orthorhombic EuBiW₂O₉ (Pnma) by DFT (PBEsol) => theoretical E_gap 0.00 eV
cubic YScAl₄ (F4̄3m) by DFT (LDA) => minimum optical phonon frequency ω_min at the Γ point (imaginary modes negative) 180.3 1/cm
tetragonal Ag₂MnGeS₄ (I4̄) by DFT (r2SCAN) => u_rms of S along c at 298 K 0.135 Å, u_rms,⊥c(S, 298 K) 0.123 Å
orthorhombic CuAlSeS (I2₁2₁2₁) by DFT (r2SCAN) => me* 0.25 m₀
tetragonal PdB₂O₄ (I4̄2d), hole carriers by HSE06 with spin–orbit coupling => maximum S²σ/τ at 300 K 8.4 ×10¹⁰ W/(m K² s), maximum S²σ/τ at 600 K 10 ×10¹⁰ W/(m K² s), maximum S²σ/τ at 900 K 10 ×10¹⁰ W/(m K² s)
Ag2AlAsS4 (P1) by DFT (r2SCAN) => powder d_eff 32.4 pm/V, maximum second-order NLO coefficient d for co-polarized fundamental and SH waves 62.0 pm/V, Miller's ratio 0.180 pm/V
orthorhombic magnesium tellurite (Pnma) by DFT (r2SCAN) => elastic constant C44 90.5 GPa, elastic constant C55 54.0 GPa, elastic constant C66 67.9 GPa
Sc2Cu17 (R-3m) by DFT (r2SCAN) => ΔHf -0.07 eV per atom
tetragonal YTiTa₂O₈ (I4̄) by DFT (PBEsol) => ΔHf -3.06 eV per atom
tetragonal Sr₂Pd₃AgAl₄ (P4̄m2) by DFT (r2SCAN) => hyperbolic bandwidth 0.00 eV, mean imaginary part of the interband dielectric function from 800 to 2500 nm 42
orthorhombic LaIn (Cmcm) by WC => density of states within about 0.2 eV of the Fermi energy 1.197 states/eV per atom, average Fermi velocity 2.058 10⁵ m/s
Rb3Li2ZnF9 (P-3m1) by DFT (r2SCAN) => hyperbolic bandwidth 0.00 eV, mean imaginary part of the interband dielectric function from 800 to 2500 nm 3.9
Ta5RhIr4 (P4/mmm) by DFT (r2SCAN) => unscreened Drude plasma frequency ħω_p 7.20 eV, smallest principal Drude plasma energy ħω_p 6.57 eV, lowest plasmon energy ħω_pl 14.58 eV, solar absorptance of an opaque sample 39 %, daylight transmittance of a 10 nm film 19 %, hyperbolic bandwidth 0.00 eV
NbOCl3 (P-421m), at 300 K by r²SCAN+rVV10 => cubic anharmonic force as a percentage of the harmonic force at classical thermal displacements 17, four-phonon percentage of the total scattering rate of heat-carrying phonons 24, percentage contribution of tunneling to thermal conductivity 8
cubic ZrAgZn₂ (F4̄3m) by MACE-MPA-0 (machine-learned potential) => ΔHf -0.13 eV per atom
tetragonal CsRbK₂OCl₂ (I4mm) by r²SCAN+rVV10 shifted to the HSE06 gap => theoretical absorption onset relative to the band gap 0.35 eV, direct absorption edge (α = 10 μm⁻¹) 5.56 eV, linear absorption coefficient (direct transitions, 589 nm) 0.00 per μm, ideal PCE at 0.5 μm absorber thickness (direct transitions only) 8.9 %
Cd₂SeTe(001)–WC interface by r²SCAN with HSE06 band edges (remark: this method failed a lab check: a barrier's change between two contacts on one III–V crystal; this method failed a lab check: a barrier's change between two nitrides or other such compounds on Si or Ge) => Schottky barrier Φn -0.144 eV, Schottky barrier Φp 1.24 eV
tetragonal EuMg₃SiN₄ (I4₁/a) by DFT (r2SCAN) => number of 5d electrons per europium atom in filled states 1.1, centroid of the occupied Eu 5d PDOS (E_VBM = 0) -4.77 eV, number of 4f electrons per europium atom in filled states 6.9, centroid of the occupied Eu 4f PDOS (E_VBM = 0) -0.20 eV, number of 3p electrons per silicon atom in filled states 1.1, centroid of the occupied Si 3p PDOS (E_VBM = 0) -6.26 eV
tetragonal magnesium dicarbide (P4₂/mnm) by r²SCAN with spin–orbit coupling => r2SCAN band gap with spin-orbit coupling 2.90 eV
Mg2Au8Al (Immm) by DFT (r2SCAN) => bulk modulus K 118 GPa
Sc3RhNi2Ge3 (Amm2), +2.25% shear strain between [001] and [010] by PET-OMAD-S (machine-learned potential) => energy relative to the unstrained structure 1.809 meV per atom, shear stress σs 1.641 GPa
spinel zinc aluminum sulfide by r²SCAN with the gap of HSE06, with independent particles => thin-film extinction coefficient (k) at λ = 532 nm 0.00, thin-film refractive index (n) at λ = 532 nm 2.51
monoclinic YAgW₂O₈ (C2/m) by DFT (r2SCAN) => RMS atomic displacement (W, a axis, 298 K) 0.070 Å, r.m.s. amplitude of vibration of tungsten parallel to the b axis at 298 K 0.069 Å, u_rms of W along c at 298 K 0.067 Å, RMS atomic displacement (O, a axis, 298 K) 0.089 Å, r.m.s. amplitude of vibration of oxygen parallel to the b axis at 298 K 0.093 Å, u_rms of O along c at 298 K 0.091 Å
Sr2Au4In3 (Cmce) by DFT (r2SCAN) => density of states at the Fermi level 0.36 per eV per atom
trigonal Th₂N₃H (P3m1) by hybrid DFT (HSE06) => theoretical E_gap 2.50 eV
tetragonal Zr₃Ru₁₂AlC₄ (001) (P4/mmm) by DFT (r2SCAN) => non-dissociative N₂ adsorption energy with the r2SCAN functional -1.67 eV
Zr8In (I4/mmm) by DFT (PBEsol) => minimum optical phonon frequency ω_min at the Γ point (imaginary modes negative) 68.57 1/cm
Ti4InSn (C2/m) by DFT (r2SCAN) => number of 3d electrons per titanium atom in filled states 2.9, centre of gravity of the occupied Ti 3d states with respect to the Fermi energy -1.18 eV, number of 5s electrons per indium atom in filled states 1.2, centre of gravity of the occupied In 5s states with respect to the Fermi energy -6.18 eV, number of 5p electrons per indium atom in filled states 2.6, centre of gravity of the occupied In 5p states with respect to the Fermi energy -2.62 eV
orthorhombic CuZnPtO₄ (Imma), T = 600 K by DFT (r2SCAN) => frequency at 50% cumulative lattice thermal conductivity for 100 nm grains 80 1/cm, frequency at 90% cumulative lattice thermal conductivity for 100 nm grains 230 1/cm
cubic indium orthotantalate (F4̄3m) by DFT (LDA) (remark: without LO-TO splitting) => ω_max(Γ) 1021 1/cm; vs experiment: InTaO4 (P2/c): highest zone-centre phonon 829 cm⁻¹ (powder, Raman scattering)
tetragonal Ni₉RhPt₂ (P4/mmm) by DFT (r2SCAN) => d ln μ/d ln V of the magnetic moment μ 0.64, bulk modulus 225 GPa
monoclinic K₂Cu₂GeBr₆ (C2/m) by r²SCAN+rVV10 => me* 0.43 m₀